DFT results

r2SCAN+DMFT at 600 K with J = 0.3 eV and a fixed double counting run on ErFe₂Ge₂ (I4/mmm), j: 0.3, double counting: fixed, bands: r2scan, kelvin: 600, wavelength: 5000 (remark: 4f levels left out) finished: Eg from paramagnetic DMFT optics = 0.0 eV, DMFT reflectance at 5000 nm = 85 %, α(5000 nm) from DMFT = 29.1 per μm, DMFT optical spectral weight below 0.5 eV relative to band theory = 79 %, solar absorptivity of the planar metal surface from dynamical mean-field theory = 48.2 %, DMFT-calculated visible light transmission (VLT) through a 10 nm metal layer = 27 % [lab value: ErFe2Ge2 (I4/mmm): band gap = 0 eV (metallic, no gap)]